{"formula": "half-Heusler YNiBi", "case": "at a pressure of 8 GPa", "xc": "DFT-LDA", "remark": "doubtful: the gap is so narrow that the bands may be inverted", "hole effective mass mh* harmonically averaged over directions [m_e]": 0.239, "experiment": "YNiBi (F-43m) at ambient pressure: hole mass = 0.4 m_e (powder, 300 K, density-of-states mass from Seebeck and Hall data)"}
{"formula": "ordered Zr0.5Ti0.5PdSi", "sg": "No. 160", "case": "ε_biax = +2.4% in the (11-20) plane", "xc": "r2SCAN+rVV10", "hole effective mass mh* harmonically averaged over directions [m_e]": 0.667, "ΔE vs. the undeformed cell [meV per atom]": 15.84, "mean in-plane normal stress in the tension-positive convention [GPa]": 5.834}
{"formula": "NbTeI3", "sg": "No. 13", "case": "2D sheet, thickness 1 layer", "xc": "rev-vdW-DF2", "remark": "doubtful", "hole effective mass mh* harmonically averaged over directions [m_e]": 0.775}
{"formula": "MgHg2S3", "sg": "Cmc21", "xc": "r2SCAN+rVV10+SOC", "hole effective mass mh* harmonically averaged over directions [m_e]": 0.418}
{"formula": "Mg2SnO4", "sg": "No. 12", "xc": "mTASK", "hole effective mass mh* harmonically averaged over directions [m_e]": 2.572, "median of the energy distribution of optical transitions [eV]": 12.57}
{"formula": "MgSnSeTe", "sg": "No. 186", "case": "with the lattice vectors of CdSnSeTe", "xc": "rev-vdW-DF2", "hole effective mass mh* harmonically averaged over directions [m_e]": 0.468}
{"formula": "Ca6HfSe2S6", "sg": "No. 225", "xc": "DFT (PBEsol)", "hole effective mass mh* harmonically averaged over directions [m_e]": 0.564, "polycrystalline shear modulus in the Voigt-Reuss-Hill approximation [GPa]": 34.58, "VRH Young's modulus [GPa]": 84.92, "elastic tensor component C11 [GPa]": 115.3, "elastic tensor component C12 [GPa]": 20.42, "elastic tensor component C44 [GPa]": 27.93}
{"formula": "In3Al3P2As4", "sg": "No. 156", "case": "ε_biax = +0.75% in the (0001) plane", "xc": "DFT (r2SCAN)", "hole effective mass mh* harmonically averaged over directions [m_e]": 0.210, "ΔE vs. the undeformed cell [meV per atom]": 1.253, "mean in-plane normal stress in the tension-positive convention [GPa]": 1.093}
{"formula": "ordered Al0.5Ga0.5NbO4", "sg": "No. 8", "xc": "r2SCAN+D3(BJ)", "remark": "doubtful", "hole effective mass mh* harmonically averaged over directions [m_e]": 2.610}
{"formula": "NaBaSrO6I", "sg": "F-43m", "xc": "DFT (PBEsol)", "remark": "doubtful", "hole effective mass mh* harmonically averaged over directions [m_e]": 1.557}
{"formula": "Cs2Sb2OTe3", "sg": "No. 1", "xc": "MS0", "hole effective mass mh* harmonically averaged over directions [m_e]": 1.101}
{"formula": "rock-salt RbF", "sg": "No. 225", "xc": "AM05", "remark": "doubtful", "hole effective mass mh* harmonically averaged over directions [m_e]": 3.106}